DFT results

Mg5TeO6(TeO3)2 (R3, #146); r²SCAN+rVV10; magnetization M 0.00 μB/atom
WZr3Te8 (P-6m2, #187); rVV10; crystal density 6.724 g cm⁻³; average distance from each atom to its closest neighbor 2.905 Å; unit-cell parameter a 3.871 Å; unit-cell parameter c 28.13 Å; ⟨d⟩ from the Zr site to its 6 NNs 2.932 Å
SrPd2Ge2 (I4/mmm, #139); PBEsol with the coupling to phonons; Sommerfeld constant γ 11.24 mJ/(mol K²)
Na3SbS4 (I-43m); r²SCAN+rVV10; heat of formation -0.94 eV atom⁻¹
RbTiCuAs2 (I-4m2, #119); HSE06; calculated smallest valence-to-conduction band separation at the same k-point 1.64 eV
strontium perrhenate (I4/m, #87); r²SCAN+rVV10; average volume per atom 19.9 A^3/atom
BGaP2 (P-4m2, #115); PBEsol (remark: doubtful: the gap is so narrow that the bands may be inverted); orientationally averaged effective hole mass (harmonic average) 0.238 mₑ
CaSn2Sb2 (P-3m1, #164); PBEsol; near-Fermi-level density of states (DOS, window half-width ≈ 0.2 eV) 0.569 states/eV per atom; C11 59.82 GPa; C12 63.51 GPa; C13 14.88 GPa; C33 68.49 GPa; C44 12.42 GPa
RbLiHgCl4 (Ama2, #40); HSE06; calculated band-gap energy 4.38 eV
beta-Li3N (P63/mmc); PBE+D3(BJ); orientationally averaged effective hole mass (harmonic average) 1.148 mₑ
HfTaC2 (P4/mmm); r2SCAN (remark: without LO-TO splitting); top zone-centre optical mode 637 cm⁻¹
Mn3O4 (I41/a); PBE; average volume per atom 11.1 A^3/atom; vs experiment: Mn3O4 (I41/amd): volume 11.22 Å³/atom (diffraction)
antifluorite sodium oxide, external pressure of 15 GPa; PBEsol (remark: doubtful); orientationally averaged effective hole mass (harmonic average) 5.782 mₑ
PdAl2 (Fm-3m, #225); r2SCAN; magnetization M 0.00 μB/atom
GdPd2Si2 (I4/mmm, #139); PBE; heat of formation -0.94 eV atom⁻¹
BaPtTe (P6_3mc, #186); PBE; crystal density 7.93 g cm⁻³; formation energy ΔE_cp relative to the most competing phases 181 meV atom⁻¹; cohesive energy per atom 4.31 eV atom⁻¹; total density of states (TDOS) at E_F 0.05 per eV per atom
Re2Cu (P6_3/mmc, #194); PBE; magnetization M 0.00 μB/atom
Mg5CoO6 (C2/m, #12), double counting: following, kelvin: 600; PBEsol+DMFT at 600 K, paramagnetic; E_g (DMFT, paramagnetic) 4.8 eV; largest long-lived local moment of the paramagnet along a single axis from dynamical mean-field theory 2.9 Bohr magnetons; largest DMFT instantaneous on-site magnetic moment (z component) 2.91 Bohr magnetons
ordered Hf0.75Zr0.25Se2 (P-3m1, #164); LDA; average volume per atom 23.1 A^3/atom
Pb2ScF7 (Immm); HSE06; calculated smallest valence-to-conduction band separation at the same k-point 5.33 eV
Hf2ZrMoN4 (P3m1, #156), -2% isotropic strain within the (0001) plane; PBEsol; average volume per atom 11.1 A^3/atom
Ca(OH)2·H2O (Pm, #6); r²SCAN+D3; crystal density 2.25 g cm⁻³; formation energy ΔE_cp relative to the most competing phases 26 meV atom⁻¹
LiBeN (P21/c); PBE; magnetization M 0.00 μB/atom
InAl2B3N6 (Amm2, #38); HSE06@PBE; calculated lowest direct band-gap energy E_dir 2.981 eV
rocksalt scandium arsenide; PBEsol; near-Fermi-level density of states (DOS, window half-width ≈ 0.4 eV) 0.151 states/eV per atom; shear modulus (VRH average) 56.69 GPa; E_Hill 141.3 GPa; C11 212.1 GPa; C12 33.30 GPa; C44 41.42 GPa
LuBi2O4Cl (P4/mmm, #123); optB88-vdW; average volume per atom 17.1 A^3/atom; vs experiment: volume 16.18 Å³/atom (diffraction)
InGaO3 (R3, #146); HSE06@PBE; calculated lowest direct band-gap energy E_dir 3.411 eV; vs experiment: InGaO3 (β-Ga2O3 type, C2/m): band gap 3.3 eV (approximate)
La3AlC (R3m); r2SCAN; average volume per atom 28.4 A^3/atom
zinc-blende AlP (F-43m); GFN1-xTB (tight binding); aggregate compressional wave velocity V_P 7.227 km/s; polycrystalline transverse sound velocity 4.045 km/s; Θ_D (elastic) 482.1 K; vs experiment: Debye temperature 687 K (300 K)
La2Pt2Cd (P4/mbm, #127); the RPA on formation and cohesion (on PBEsol's orbitals); formation energy in the random phase approximation -0.95 eV atom⁻¹
bcc strontium; PET-OMAD-S (machine-learned potential); bulk modulus B 12 GPa; vs experiment: Sr (fcc, Fm-3m): bulk modulus 11.6 GPa
tetragonal tin monophosphide; PBE; average volume per atom 22.8 A^3/atom